Computed values

We ran DFT-PBEsol on L12 AuCu3 (Pm-3m) and found that its νH is 0.350, its polycrystalline longitudinal sound velocity is 4.431 km/s, its shear sound speed (polycrystalline) is 2.131 km/s and its elastic Debye temperature θD is 304.8 K. As measured, AuCu3 (Pm-3m) has a Debye temperature of 284 K.
We ran HSEsol on CsIn2NbSe6 (No. 1) and found that its cell volume per atom is 31 Å^3/atom.
When Ca3Mn2B10 (P2/m) (no spin) is calculated with DFT-r2SCAN, the volumetric mass density is 3.71 g/cc, the cohesive energy per atom is 5.23 eV atom⁻¹ and the N(EF) is 0.27 per eV per atom.
We ran r²SCAN+rVV10 on BiPtBr (No. 198) and found that its volumetric mass density is 10.55 g/cc, its energy relative to competing phases is 342 meV atom⁻¹, its cohesive energy per atom is 3.52 eV atom⁻¹ and its N(EF) is 0.43 per eV per atom.
When argutite (germanium dioxide) (spin-unpolarized) is calculated with DFT-r2SCAN, the calculated smallest direct band-gap energy Eg,dir is 2.51 eV. In the lab, GeO2 (rutile, P42/mnm) shows a band gap of 4.68 eV (10 K, optical absorption).
When rock salt strontium sulfide is calculated with GW (G0W0@PBEsol), the calculated band gap is 4.0 eV. Experiment gives SrS (Fm-3m) a band gap of 4.3 eV (face-centred cubic).
We ran r²SCAN+U+rVV10 on RbMnCl4 (No. 2) and found that its incompressibility is 18 GPa.
We ran r²SCAN fit to orders, mean field on BaFe2O2S2 (No. 53) (transition: Néel) and found that its molecular-field Néel point (fit to ordered spin states) is 2347 K.
When RbCoH3 (No. 221) is calculated with DFT-r2SCAN, the volumetric mass density is 4.55 g/cc, the cohesive energy per atom is 2.37 eV atom⁻¹ and the N(EF) is 0.10 per eV per atom.
We ran HSEsol on PtPS (No. 14) and found that its calculated band gap is 1.5 eV.
When SrMgIn2O5 (Cmcm) is calculated with DFT-r2SCAN, the formation enthalpy is -2.3 eV atom⁻¹.
We ran PBE+D3(BJ) on a 2D slab of copper(II) selenide (CuSe) (No. 129) (2-layer-thick film) and found that its cleaving energy is 0.8 J/m².
When LiBa2IrP (No. 194) is calculated with DFT-PBE, the volumetric mass density is 5.95 g/cc, the energy relative to competing phases is 327 meV atom⁻¹, the cohesive energy per atom is 3.54 eV atom⁻¹ and the N(EF) is 1.14 per eV per atom.
When BaNiPH (No. 123) is calculated with r²SCAN, from the Fermi surface, the directionally averaged Drude plasma energy is 3.58 eV.
When NbFeSi (No. 62) is calculated with DFT-r2SCAN, the volumetric mass density is 7.06 g/cc, the energy relative to competing phases is -55 meV atom⁻¹, the cohesive energy per atom is 5.82 eV atom⁻¹ and the N(EF) is 0.59 per eV per atom.
We ran DFT-HSE06 on K3AuSe2 (No. 167) and found that its formation enthalpy is -1.1 eV atom⁻¹.
We ran EAM (force field) on W3Ta2 (No. 166) and found that its cell volume per atom is 17 Å^3/atom.
We ran DFT-PBE on RbK3Br4 (No. 221) and found that its cell volume per atom is 39 Å^3/atom.
We ran optB86b-vdW on tin(II) bromide iodide (SnIBr) (No. 62) and found that its cell volume per atom is 34 Å^3/atom.
We ran DFT-HSE06 on strontium orthogermanate (Sr2GeO4) (No. 139) and found that its formation enthalpy is -2.5 eV atom⁻¹.
When CeFe8Ni4 (No. 139) is calculated with DFT-r2SCAN, the magnetic moment is 1.8 Bohr magnetons per atom.
When CsPd3HgS2 (R-3m) is calculated with DFT-r2SCAN, the calculated band gap is 0.0 eV.
We ran MACE-MPA-0 (machine-learned potential) on BaZrIr6Si4 (No. 191) and found that its min. optical phonon freq. at Γ (imag. as negative) is -78.45 cm^-1.
We ran DFT-r2SCAN on bcc sodium and found that its room-temperature resistivity is 3 μΩ cm. In the lab, Na (Im-3m) shows a resistivity of 4.2 μΩ cm (bcc, 273 K).
When ScAlN2 (No. 160) is calculated with DFT-PBEsol, the formation enthalpy is -1.5 eV atom⁻¹.
We ran DFT-r2SCAN on BaFeF4 (Cmc21) and found that its volumetric mass density is 4.93 g/cc and its cohesive energy per atom is 4.99 eV atom⁻¹. Measurements on it find a density of 4.74 g/cm³.
We ran DFT-r2SCAN on Lu2MgSn2 (I4/mmm) and found that its magnetic moment is 0.0 Bohr magnetons per atom.
When wurtzite aluminum nitride (No. 186) (-1.5% uniaxial deformation along [11-20]) is calculated with DFT-HSE06, the calculated band gap is 5.7 eV. When unstrained AlN (wurtzite, P63mc) is measured, the band gap is 6.2 eV (300 K, direct).
We ran DFT-HSE06 on sodium molybdate (Na2MoO4) (No. 122) and found that its calculated smallest direct band-gap energy Eg,dir is 5.96 eV. As measured, Na2MoO4 (Fd-3m) has an optical gap of 4.57 eV (absorption edge from [F(R)hv]^2 plot, UV-Vis diffuse reflectance).
When a sheet of HfSnS2Se2 (Pm) (2 layers) is calculated with rev-vdW-DF2 (remark: doubtful), the electron work function is 6.1 eV.
We ran r²SCAN+rVV10 on K3InP2 (No. 72) and found that its cell volume per atom is 31 Å^3/atom.
We ran r²SCAN+rVV10 on TlSeCN (No. 129) and found that its formation enthalpy is 0.1 eV atom⁻¹.